First-principles data

hexagonal NbSi₂ was studied in DFT-r2SCAN, where its volume at 300 K equals 14.69 Å³/atom, its density at 300 K equals 5.62 g/cm³, its static bulk modulus equals 182 GPa, its bulk modulus at 0 K equals 179 GPa, its bulk modulus at 300 K equals 176 GPa and its heat capacity at constant pressure at 300 K equals 66.0 J/(mol K). In the lab, it shows a volume of 14.60 Å³/atom (diffraction), a density of 5.45 g/cm³ (hexagonal), a bulk modulus of 191.5 GPa (single crystal, resonant ultrasound spectroscopy) and a heat capacity of 64.6 J/(mol K) (298.15 K).